DFT results

With HSE12s, we obtain for tetragonal Sc$_{2}$PtPd [P4/mmm, No. 123] a volume of 17.9 Å³ per atom.

Calculations on triclinic C$_{12}$H$_{8}$ClNO$_{5}$S [P$\bar{1}$, No. 2] with r2SCAN+rVV10 yield a volume of 11.1 Å³ per atom.

With PBEsol, we obtain for monoclinic V$_{8}$CrW [C2/m, No. 12] a volume of 13.0 Å³ per atom.

Calculations on CaMgAu4 [F-43m] with SevenNet-0 (machine-learned potential) yield a volume of 20.8 Å³ per atom.

With r2SCAN, we obtain for monoclinic Y$_{3}$Mg$_{2}$Pd$_{4}$ [C2/m, No. 12] a volume of 21.2 Å³ per atom.

In the lab, Al2O3 (R-3c) shows a volume of 8.47 Å³/atom (diffraction). With optB88-vdW, we obtain for α-Al$_{2}$O$_{3}$ a volume of 8.7 Å³ per atom.

As measured, unstrained WB (I41/amd) has a volume of 10.27 Å³/atom (diffraction). Calculations on β-WB [Cmcm] (+1.6% uniaxial strain along [010]) with HISS+SOC yield a volume of 10.2 Å³ per atom.

Calculations on orthorhombic BaSrIn$_{4}$ [Imm2, No. 44] with r2SCAN yield a volume of 31.3 Å³ per atom.

Calculations on Mg6ZrS8 [Fm-3m] with HSE06 yield a volume of 18.9 Å³ per atom.

With rVV10, we obtain for trigonal TiZrHfS6 [P312] a volume of 21.8 Å³ per atom.

With PBEsol, we obtain for monoclinic CdAl$_{4}$SbAs$_{3}$Se [Pm, No. 6] ((100) in-plane biaxial strain of +0.75%) a volume of 25.3 Å³ per atom.

Experiment gives unstrained B (R-3m) a volume of 7.32 Å³/atom (diffraction). Calculations on α-B [R-3m] (+0.75% uniaxial strain along [11-20]) with rMS-RPBEl yield a volume of 7.4 Å³ per atom.

Calculations on monoclinic C$_{2}$I$_{4}$O$_{2}$Pt$_{2}$ [C2/c, No. 15] (under 4 GPa) with PET-OMat-S+D3(BJ) (machine-learned potential) yield a volume of 22.7 Å³ per atom.

Calculations on trigonal KCaCrF$_{6}$ [P$\bar{3}$1c, No. 163] with r2SCAN+U yield a volume of 16.6 Å³ per atom.

With r2SCAN, we obtain for tetragonal SrPt$_{2}$Al$_{2}$ [I4/mmm, No. 139] a volume of 19.8 Å³ per atom.

Calculations on tetragonal W$_{2}$Co$_{3}$Al [P4/mmm, No. 123] with PET-OMat-S (machine-learned potential) yield a volume of 12.6 Å³ per atom.

With r2SCAN+rVV10, we obtain for monoclinic AgBeCl$_{3}$ [P2$_{1}$/c, No. 14] a volume of 22.2 Å³ per atom.

Calculations on CaAg2US4 [Cm] with r2SCAN yield a volume of 22.3 Å³ per atom.

With PBEsol, we obtain for tetragonal MgCuP [P4/nmm, No. 129] a volume of 14.8 Å³ per atom.

Calculations on BaAlSiF [P4/nmm] with r2SCAN+D4+SOC yield a volume of 21.6 Å³ per atom.

With PET-MAD-S 1.6 (machine-learned potential), we obtain for RbAgBr3 [I4/m] a volume of 31.1 Å³ per atom.

Calculations on tetragonal Zr$_{2}$TaCu$_{3}$ [P4/mmm, No. 123] with PBEsol yield a volume of 16.0 Å³ per atom.

With PBEsol, we obtain for rhombohedral CsReCl$_{6}$ [R$\bar{3}$, No. 148] a volume of 27.6 Å³ per atom.

With LDA, we obtain for orthorhombic In$_{2}$BiO$_{2}$ [Fmmm, No. 69] a volume of 18.4 Å³ per atom.